DFT results

According to r2SCAN, Mg$_{2}$Co$_{6}$C (Fm$\bar{3}$m, #225) has a net magnetic moment of 0.79 μB per atom.
At the r2SCAN level, La$_{4}$ScZn$_{5}$ (P4/mmm, #123) shows a net magnetic moment of 0.07 μB per atom.
According to r2SCAN, Ni$_{2}$RuRh$_{5}$ (I4/mmm, #139) has a net magnetic moment of 0.75 μB per atom.
At the optB86b-vdW level, Ga$_{4}$SnSb$_{2}$Se (I$\bar{4}$2m, #121) shows a net magnetic moment of 0.00 μB per atom.
According to r2SCAN, Cu$_{5}$(SeO$_{3}$)$_{4}$Cl$_{2}$ (P2$_{1}$/c, #14) has a net magnetic moment of 0.00 μB per atom.
According to r2SCAN, ZrGe (Pnma, #62) has a net magnetic moment of 0.00 μB per atom.
At the HLE17 level, Tl$_{2}$PuCl$_{6}$ (P$\bar{3}$m1, #164) shows a net magnetic moment of 0.44 μB per atom.
At the TASK level, EuCuAs (I4$_{1}$md, #109) shows a net magnetic moment of 2.33 μB per atom. In experiments on EuCuAs (hexagonal Ni2In-type, P63/mmc), the saturation moment per atom is 2.333 μB (single crystal, in a saturating field, 2 K, vibrating sample magnetometry).
At the r2SCAN level, WCrB$_{2}$ (Amm2, #38) shows a net magnetic moment of 0.00 μB per atom.
At the r2SCAN+D3(BJ) level, PtNO$_{2}$F$_{6}$ (Cmmm, #65) shows a net magnetic moment of 0.10 μB per atom.
According to r2SCAN+rVV10, Ba$_{2}$AgO$_{2}$Cl (R$\bar{3}$m, #166) has a net magnetic moment of 0.00 μB per atom.
According to r2SCAN, Zr$_{7}$Co$_{2}$Rh$_{2}$ (Imm2, #44) has a net magnetic moment of 0.00 μB per atom.
At the r2SCAN level, Sc$_{3}$Ni$_{4}$Al (R$\bar{3}$m, #166) shows a net magnetic moment of 0.00 μB per atom.
At the TASK level, Ni$_{3}$Co$_{3}$Ga$_{2}$ (Pmmm, #47) (+3.6% biaxial strain in the (001) plane, other dimensions held) shows a net magnetic moment of 0.75 μB per atom.
At the PBEsol level, Cr$_{5}$B$_{6}$ (Cmmm, #65) shows a net magnetic moment of 0.00 μB per atom.
According to r2SCAN+U, Pb$_{2}$CrTaO$_{6}$ (Fm$\bar{3}$m, #225) has a net magnetic moment of 0.00 μB per atom.
According to BEEF-vdW, MnPtCu2 (P4/mmm) (at 2.5 GPa) has a net magnetic moment of 1.15 μB per atom.
According to HISS, FePd$_{4}$Co$_{4}$ (C2/m, #12) has a net magnetic moment of 1.41 μB per atom.
At the r2SCAN level, TiN (P$\bar{6}$m2, #187) (remark: doubtful) shows a net magnetic moment of 0.37 μB per atom.
According to r2SCAN+U, Sc$_{7}$IrMo$_{8}$O$_{32}$ (P1, #1) (remark: the magnetic order is undecided) has a net magnetic moment of 0.12 μB per atom.
According to r2SCAN, TaNi$_{9}$Ga$_{2}$ (P4/mmm, #123) has a net magnetic moment of 0.07 μB per atom.
According to PBEsol, CoPt3 (Pm-3m) (-3% biaxial strain in the (001) plane) has a net magnetic moment of 0.67 μB per atom. Measurements on unstrained Co0.25Pt0.75 (Pm-3m) find a saturation moment per atom of 0.7 μB.
At the r2SCAN level, Gd$_{3}$InO$_{6}$ (R$\bar{3}$, #148) shows a net magnetic moment of 0.00 μB per atom.
At the r2SCAN+rVV10 level, PtO(SO$_{4}$) (P$\bar{1}$, #2) shows a net magnetic moment of 0.00 μB per atom.
According to r2SCAN+rVV10, Mg$_{3}$O$_{2}$(SeO$_{3}$) (R$\bar{3}$m, #166) has a net magnetic moment of 0.00 μB per atom.
At the r2SCAN level, ScZrAl (P4/nmm, #129) shows a net magnetic moment of 0.04 μB per atom.
According to r2SCAN, L12 CrPt$_{3}$ has a net magnetic moment of 0.75 μB per atom. In experiments on it, the saturation moment per atom is 0.63 μB (spontaneous magnetization).
At the r2SCAN+rVV10 level, TlPuGe2Br8 (P-1) shows a net magnetic moment of 0.42 μB per atom.
At the PBEsol level, PdPtNi$_{6}$ (P$\bar{6}$m2, #187) (spins ferromagnetic) shows a net magnetic moment of 0.58 μB per atom.
At the r2SCAN level, LaCrAl$_{4}$ (Pmma, #51) shows a net magnetic moment of 0.46 μB per atom.
According to r2SCAN, CrPt5 (P4/mmm) (+1% biaxial strain in the (001) plane) (remark: doubtful: the run may have ended in a false, metastable or unconverged electronic or spin state) has a net magnetic moment of 0.00 μB per atom.
At the r2SCAN level, Y$_{2}$Sc (Cm, #8) shows a net magnetic moment of 0.69 μB per atom.